DFT results

With r2SCAN+rVV10, we obtain for CoSr2N in P4/mmm a Drude plasma frequency of 1.72 eV, a r.m.s. Fermi speed of 2.35 ×10⁵ m/s, a λ × ρ0 of 41.1 ×10⁻¹⁶ Ω m², a minimum plasma energy ħω_p of 1.60 eV, a ħω_p (max) of 1.78 eV and a product of resistivity and electron mean free path along the most favourable axis of 38.1 ×10⁻¹⁶ Ω m².

Calculations on SnSr2S3F2 in Pnma (at 300 K) with DFT-r2SCAN yield a lattice thermal conductivity of 2.1 W/m-K, a monoisotopic lattice thermal conductivity of 2.1 W/m-K, a κ_lat (grain size 100 nm) of 1.6 W/m-K, a phonon thermal diffusivity Dph of 1.2 mm²/s, a ρc_v of 1.81 MJ/(m³ K) and an anharmonic phonon linewidth as a percentage of phonon frequency (weighted by heat capacity) of 2.4.

With DFT-HSE06, we obtain for the (001) surface of AgScCr2O8·2H2O in P-1 (ending in half a plane of Ag over O, from the bulk band edges) a VBM depth below vacuum of 7.74 eV.

Calculations on MoZnO3 in R-3c (double counting: following, bands: r2scan, kelvin: 600) with r2SCAN+DMFT at 600 K, paramagnetic yield an Eg (DMFT, paramagnetic) of 0.0 eV, a maximum single-axis long-lived local moment of the paramagnetic phase from DMFT of 1.53 μB and a largest instantaneous local magnetic moment along one axis from DMFT of 2.08 μB.

With DFT-r2SCAN, we obtain for LaNiC2 in Amm2 a per-atom electron population of the occupied C(2p) states of 3.2 and a mean energy of the filled carbon 2p states measured from the Fermi level of -5.20 eV.

Calculations on Al4PdSi in R-3m with RPA on RPBE's orbitals, for r2SCAN's lowest face yield a RPA surface energy of 1.14 J/m^2.

With DFT-r2SCAN, we obtain for CsSc3Ir11Sb2 in P4/mmm a volume per atom of 18.8 Å³/atom.

Calculations on an interstitial hydrogen atom in silver hexaselenohypodiphosphate in P212121 (in the growth that favours it most) with r2SCAN with HSE06 band edges (remark: further charges may be stable) yield a formation energy for EF in the middle of the band gap of 1.50 eV.

With r2SCAN+rVV10, we obtain for La5BaTe8 in I-4 a mean energy of the filled tellurium 5s states measured from the Fermi level of -12.07 eV, a per-atom electron population of the occupied Te(5p) states of 4.6 and a mean energy of the filled tellurium 5p states measured from the Fermi level of -3.74 eV.

With r2SCAN+U, we obtain for Ti11BaO20 in P-1 an elastic stiffness C45 of -1.5 GPa, an elastic stiffness C46 of 2.7 GPa and an elastic stiffness C56 of 2.6 GPa.

With r2SCAN+rVV10, we obtain for R-3c LaAlO3(11-20) on I-43d Bi4Si3O12(110) a work of separation of 1.27 J/m^2, a minimum atom–atom distance between film and substrate of 2.02 Å and a potential step due to the interface dipole of 0.81 eV.

Calculations on La4RuCu in C2/c with DFT-r2SCAN yield a DOS(EF) of 1.05 per eV per atom.

With DFT-HSE06, we obtain for a free-standing 2D crystal of neptunyl fluoride in R-3m (2 layers) a surface electron affinity (EA) of 6.05 eV.

With DFT-r2SCAN, we obtain for NbTaSe3 in P21/m an average Bader charge of Ta of 1.51 e, an average Bader charge of Nb of 1.24 e and an average Bader charge of Se of -0.92 e.

With DFT-HSE06, we obtain for NiCaLi2H8 in P-3m1 a calculated E_gap of 0.74 eV.

Calculations on GaCuTi in P63/mmc with DFT-r2SCAN yield a calculated E_gap of 0.00 eV.

Calculations on Pd12FeSb3 in P4/mmm with r2SCAN+SOC yield a MCA constant of -0.36 MJ/m³, a magnetic anisotropy energy (MAE) of -0.57 meV per magnetic atom and a net spin magnetization of 0.19 T.

Calculations on Rb2MnF5Br in I4mm with DFT-r2SCAN yield a lowest Γ-point phonon frequency excluding acoustic modes (imaginary reported as negative) of 22.68 cm-1.

With r2SCAN+rVV10, we obtain for ErOHSe in P3m1 (remark: 4f moments left out) a net spin moment of 0.00 Bohr magnetons per atom.

With DFT-r2SCAN, we obtain for HfIr2Pt in P4/mmm a formation energy from the elements of -0.94 eV per atom.

Calculations on GaAc2N3 in C2/c with DFT-r2SCAN yield an incompressibility of 122 GPa.

With r2SCAN+rVV10, we obtain for Fm-3m Li2O(111) on P63mc ZnO(0001)A a work of separation of 1.94 J/m^2, a minimum atom–atom distance between film and substrate of 1.87 Å and a potential step due to the interface dipole of -1.89 eV.

With SCAN, we obtain for PbSnLa4Ge4 in P4/m (remark: doubtful: it includes the strain energy of another functional's geometry) a formation energy from the elements of -0.89 eV per atom.

Calculations on iron incorporated on the magnesium sublattice in MgSiAsP in I212121 (in the growth that favours it most) with r2SCAN with HSE06 band edges yield a formation energy for EF in the middle of the band gap of 1.12 eV.

With r2SCAN+rVV10, we obtain for SnGe2Br6 in P-3m1 a calculated E_gap of 2.09 eV.

Calculations on a neutral missing nitrogen atom in ZrHo3N4 in Cmmm (N-rich) with DFT-r2SCAN yield a formation enthalpy of 4.37 eV.

Calculations on RhCeAs in Pnma with vdW-DF-cx yield a C33 of 226 GPa, a C44 of 41.7 GPa and a C66 of 45.6 GPa.

Calculations on Na4GeSe4·14H2O in C2 with r2SCAN+rVV10 shifted to the HSE06 gap yield a principal index of refraction at λ = 589 nm with vibration direction 30° from c of 1.80, a refractive index for 589 nm light polarised at an angle of 13° to the a-axis of 1.82 and a refractive index nb at 589 nm of 1.82.

With r2SCAN+rVV10, we obtain for α-Hf(HPO4)2·H2O a rigidity modulus of 27.6 GPa, a Young modulus of 59.9 GPa, a Poisson ratio (ν) of 0.08, a density of 3.80 g/cc, a bulk modulus −V(∂P/∂V) of 23.9 GPa and a universal anisotropy index A^U of 1.6.

Calculations on Ti2AsSe2 in R-3m with r2SCAN+rVV10 yield an unscreened Drude plasma frequency ħω_p of 3.08 eV, a lowest unscreened intraband plasma energy over electric-field directions of 1.52 eV, a lowest plasmon frequency of 8.04 eV, a fraction of incident sunlight absorbed by an opaque specimen of 56 %, a light transmittance τv of a 10 nm layer of 39 % and a hyperbolic bandwidth of 0.00 eV.

With r2SCAN+rVV10 with HSE06 band edges, we obtain for Pm-3m BaSnO3(110) on F-43m CdSe(110), fit 2 a valence band discontinuity ΔEv (positive if higher in BaSnO3) of -2.08 eV and a conduction band discontinuity ΔEc (positive if higher in BaSnO3) of -0.887 eV.

Calculations on sulvanite-type copper niobium sulfide with RPBE yield a cell length a of 5.639 Å. In the lab, it shows a = 5.501 Å (powder XRD).